First-principles data

## orthorhombic CdS (cadmium sulfide) in Pmmn
r2SCAN+rVV10 shifted to the HSE06 gap results
n(0): 2.24
electronic dielectric constant: 5.01
index of refraction at 589 nm: 2.43
double refraction at long wavelengths: 0.092
birefringence value (Δn) at λ = 589 nm: 0.094
optical absorption edge at 1 μm⁻¹ (direct transitions only): 2.30 eV
lab value: CdS (P63mc): size of the birefringence = 0.03 (single crystal); CdS (wurtzite, P63mc): refractive index = 2.529, electronic permittivity = 5.4

## PbInBr2Cl in Cmcm
r2SCAN shifted to the HSE06 gap with spin–orbit coupling results
n(0): 2.33
electronic dielectric constant: 5.42
index of refraction at 589 nm: 2.54
double refraction at long wavelengths: 0.175
birefringence value (Δn) at λ = 589 nm: 0.243
optical absorption edge at 1 μm⁻¹ (direct transitions only): 2.42 eV

## orthorhombic K<sub>3</sub>TlF<sub>4</sub> in Amm2
r2SCAN shifted to the HSE06 gap with spin–orbit coupling results
n(0): 1.61
electronic dielectric constant: 2.59
index of refraction at 589 nm: 1.64
double refraction at long wavelengths: 0.002
birefringence value (Δn) at λ = 589 nm: 0.003
Abbe number: 26

## LiInSi2O6 in C2/c
r2SCAN shifted to the HSE06 gap results
n(0): 1.67
electronic dielectric constant: 2.78
index of refraction at 589 nm: 1.68
double refraction at long wavelengths: 0.020
birefringence value (Δn) at λ = 589 nm: 0.021
Abbe number: 65

## monoclinic CoAsO<sub>4</sub> in C2/m
r2SCAN+U+rVV10 shifted to the HSE06 gap results
n(0): 2.11
electronic dielectric constant: 4.44
index of refraction at 589 nm: 2.16
double refraction at long wavelengths: 0.357
birefringence value (Δn) at λ = 589 nm: 0.394
Abbe number: 26

## monoclinic PbTeF<sub>6</sub> in P2<sub>1</sub>/c
r2SCAN shifted to the HSE06 gap with spin–orbit coupling results
n(0): 1.74
electronic dielectric constant: 3.01
index of refraction at 589 nm: 1.76
double refraction at long wavelengths: 0.070
birefringence value (Δn) at λ = 589 nm: 0.077
Abbe number: 35

## Al(OH)2I·2H2O in C2/c
r2SCAN+rVV10 shifted to the HSE06 gap results
n(0): 1.66
electronic dielectric constant: 2.74
index of refraction at 589 nm: 1.68
double refraction at long wavelengths: 0.057
birefringence value (Δn) at λ = 589 nm: 0.061
Abbe number: 37

## triclinic Hf<sub>2</sub>ON<sub>2</sub> in P1
r2SCAN shifted to the HSE06 gap results
n(0): 2.47
electronic dielectric constant: 6.11
index of refraction at 589 nm: 2.57
double refraction at long wavelengths: 0.032
birefringence value (Δn) at λ = 589 nm: 0.037
Abbe number: 21

## Nb2Ir2SnGe in Pm
r2SCAN shifted to the HSE06 gap results
n(0): 4.18
electronic dielectric constant: 17.4
index of refraction at 589 nm: 5.53
double refraction at long wavelengths: 0.008
birefringence value (Δn) at λ = 589 nm: 0.036
optical absorption edge at 1 μm⁻¹ (direct transitions only): 1.81 eV

## orthorhombic Cs<sub>4</sub>ZnBi<sub>2</sub> in C222<sub>1</sub>
r2SCAN+rVV10 shifted to the HSE06 gap results
n(0): 2.61
electronic dielectric constant: 6.82
index of refraction at 589 nm: 3.55
double refraction at long wavelengths: 0.570
birefringence value (Δn) at λ = 589 nm: 1.509
optical absorption edge at 1 μm⁻¹ (direct transitions only): 1.45 eV

## rhombohedral Na<sub>6</sub>TeO<sub>6</sub> (sodium orthotellurate) in R-3
r2SCAN shifted to the HSE06 gap results
n(0): 1.66
electronic dielectric constant: 2.74
index of refraction at 589 nm: 1.69
double refraction at long wavelengths: 0.042
birefringence value (Δn) at λ = 589 nm: 0.047
Abbe number: 30

## triclinic LaVN<sub>3</sub> in P1
r2SCAN shifted to the HSE06 gap results
n(0): 2.85
electronic dielectric constant: 8.14
index of refraction at 589 nm: 3.34
double refraction at long wavelengths: 0.303
birefringence value (Δn) at λ = 589 nm: 0.646
optical absorption edge at 1 μm⁻¹ (direct transitions only): 2.25 eV

## Ra2MgUO6 in #225
r2SCAN shifted to the HSE06 gap results
n(0): 2.01
electronic dielectric constant: 4.02
index of refraction at 589 nm: 2.05
Abbe number: 33
optical absorption edge at 1 μm⁻¹ (direct transitions only): 3.94 eV
computed absorption onset energy minus bandgap: 0.11 eV

## tetragonal RbScSe<sub>4</sub> in P4/nbm
r2SCAN+rVV10 shifted to the HSE06 gap results
n(0): 2.77
electronic dielectric constant: 7.65
index of refraction at 589 nm: 3.21
double refraction at long wavelengths: 0.686
birefringence value (Δn) at λ = 589 nm: 1.066
optical absorption edge at 1 μm⁻¹ (direct transitions only): 2.30 eV

## NaLi2AsF6 in R3
r2SCAN shifted to the HSE06 gap results
n(0): 1.53
electronic dielectric constant: 2.34
index of refraction at 589 nm: 1.55
double refraction at long wavelengths: 0.056
birefringence value (Δn) at λ = 589 nm: 0.062
Abbe number: 46

## hexagonal Na<sub>3</sub>Y<sub>3</sub>(BO<sub>3</sub>)<sub>4</sub> in P6<sub>3</sub>mc
r2SCAN shifted to the HSE06 gap results
n(0): 1.61
electronic dielectric constant: 2.60
index of refraction at 589 nm: 1.63
double refraction at long wavelengths: 0.015
birefringence value (Δn) at λ = 589 nm: 0.016
Abbe number: 56

## orthoferrite TbFeO<sub>3</sub>
r2SCAN+U shifted to the HSE06 gap results
n(0): 2.18
electronic dielectric constant: 4.77
index of refraction at 589 nm: 2.26
double refraction at long wavelengths: 0.045
birefringence value (Δn) at λ = 589 nm: 0.053
Abbe number: 19
lab value: electronic permittivity = 4.79 (orthorhombic perovskite, single crystal, along b, 300 K, infrared reflectivity fit)

## monoclinic NaNiAl<sub>3</sub>Cl<sub>12</sub> in P2<sub>1</sub>/c
r2SCAN+U+rVV10 shifted to the HSE06 gap results
n(0): 1.64
electronic dielectric constant: 2.68
index of refraction at 589 nm: 1.66
double refraction at long wavelengths: 0.021
birefringence value (Δn) at λ = 589 nm: 0.022
Abbe number: 46

## BaSbS2F in P-1
r2SCAN+rVV10 shifted to the HSE06 gap results
n(0): 2.34
electronic dielectric constant: 5.46
index of refraction at 589 nm: 2.53
double refraction at long wavelengths: 0.230
birefringence value (Δn) at λ = 589 nm: 0.339
optical absorption edge at 1 μm⁻¹ (direct transitions only): 2.67 eV

## Cs2Hg2I4Br2·H2O in Pc
r2SCAN+rVV10 shifted to the HSE06 gap results
n(0): 2.01
electronic dielectric constant: 4.03
index of refraction at 589 nm: 2.11
double refraction at long wavelengths: 0.262
birefringence value (Δn) at λ = 589 nm: 0.335
Abbe number: 11

## C14H11FN2O3 in Cc
r2SCAN+rVV10 shifted to the HSE06 gap results
n(0): 2.01
electronic dielectric constant: 4.04
index of refraction at 589 nm: 2.33
double refraction at long wavelengths: 0.929
birefringence value (Δn) at λ = 589 nm: 1.524
optical absorption edge at 1 μm⁻¹ (direct transitions only): 2.56 eV

## hexagonal LiAuC<sub>2</sub> in P-6m2
r2SCAN shifted to the HSE06 gap results
n(0): 2.30
electronic dielectric constant: 5.28
index of refraction at 589 nm: 2.51
double refraction at long wavelengths: 0.667
birefringence value (Δn) at λ = 589 nm: 0.778
optical absorption edge at 1 μm⁻¹ (direct transitions only): 2.77 eV

## triclinic C<sub>14</sub>H<sub>12</sub>CaN<sub>2</sub>O<sub>10</sub> in P-1
r2SCAN+rVV10 shifted to the HSE06 gap results
n(0): 1.72
electronic dielectric constant: 2.95
index of refraction at 589 nm: 1.77
double refraction at long wavelengths: 0.217
birefringence value (Δn) at λ = 589 nm: 0.253
Abbe number: 19

## monoclinic K<sub>2</sub>Mg<sub>3</sub>F<sub>8</sub> in C2/m
r2SCAN shifted to the HSE06 gap results
n(0): 1.35
electronic dielectric constant: 1.82
index of refraction at 589 nm: 1.35
double refraction at long wavelengths: 0.001
birefringence value (Δn) at λ = 589 nm: 0.001
Abbe number: 120